Computed values

Q: What does SG4 give for ordered Mg₀.₅Zn₀.₅Se (R-3m) (remark: without LO-TO splitting)?
A: The highest Γ-point phonon frequency is 272 1/cm.

Task: estimate the r2SCAN+D3(BJ)-ATM result for the potassium hafnium fluoride KHfF₅ (Immm) (remark: without LO-TO splitting).
Answer: highest Γ-point phonon frequency 614 1/cm

Task: estimate the DFT (r2SCAN) result for chalcopyrite CuGaS2 (I-42d) (-1% uniaxial strain along [110]) (remark: without LO-TO splitting).
Answer: highest Γ-point phonon frequency 364 1/cm
When unstrained CuGaS2 (chalcopyrite, I-42d) is measured, the highest zone-centre phonon is 372 cm⁻¹ (Raman spectroscopy).

Q: What does DFT (PBEsol) give for RhAg₂Ga intermetallic (P4/mmm) (remark: without LO-TO splitting)?
A: The highest Γ-point phonon frequency is 221 1/cm.

Q: What does MACE-MPA-0+D3(BJ) (machine-learned potential) give for IBrCl₂ (P-1) (P = 2 GPa) (remark: without LO-TO splitting)?
A: The highest Γ-point phonon frequency is 314 1/cm.

Q: What does rVV10 give for HfMoS3Te (P3m1) (remark: without LO-TO splitting)?
A: The highest Γ-point phonon frequency is 369 1/cm.

Q: What does DFT (r2SCAN) give for zircon-type BiVO₄ ((001) biaxial strain, ε = +2.25%) (remark: without LO-TO splitting)?
A: The highest Γ-point phonon frequency is 859 1/cm.
As measured, unstrained BiVO4 (I41/amd) has a highest zone-centre phonon of 858 cm⁻¹ (Raman).

Task: estimate the DFT-LDA result for LaSH (P-6m2) (remark: without LO-TO splitting).
Answer: highest Γ-point phonon frequency 1157 1/cm

Q: What does DFT (r2SCAN) give for cubic BAs (F-43m) (uniaxial ε_[001] = +3%, ε⊥ = 0) (remark: without LO-TO splitting)?
A: The highest Γ-point phonon frequency is 677 1/cm.
When unstrained BAs (zinc blende, F-43m) is measured, the highest zone-centre phonon is 697.7 cm⁻¹ (single crystal, Raman spectroscopy).

Task: estimate the SevenNet-0 (machine-learned potential) result for the erbium palladium oxide ErPdO₂ (R-3m) (remark: without LO-TO splitting).
Answer: highest Γ-point phonon frequency 695 1/cm

Q: What does DFT (PBEsol) give for ordered GeS₀.₂₅Se₀.₇₅ (Pmmm) (remark: without LO-TO splitting)?
A: The highest Γ-point phonon frequency is 191 1/cm.

Task: estimate the SevenNet-l3i5 (machine-learned potential) result for the aluminum chromium carbide Al₂Cr₂C₃ (C2/m) (remark: without LO-TO splitting).
Answer: highest Γ-point phonon frequency 707 1/cm

Q: What does DFT (PBEsol) give for BaMgAg2Si (I-4m2) (on the lattice of BaMgAg2Al) (remark: without LO-TO splitting)?
A: The highest Γ-point phonon frequency is 216 1/cm.

Q: What does Stillinger-Weber (force field) give for Zn₂HgS₂Te (Imm2) (remark: without LO-TO splitting)?
A: The highest Γ-point phonon frequency is 444 1/cm.

Q: What does SevenNet-l3i5+D3(BJ) (machine-learned potential) give for SP₂O₆F₂ (P-3) (remark: without LO-TO splitting)?
A: The highest Γ-point phonon frequency is 1001 1/cm.

Task: estimate the DFT (r2SCAN) result for NaHSO4·H2O (Cc) (remark: without LO-TO splitting).
Answer: highest Γ-point phonon frequency 3610 1/cm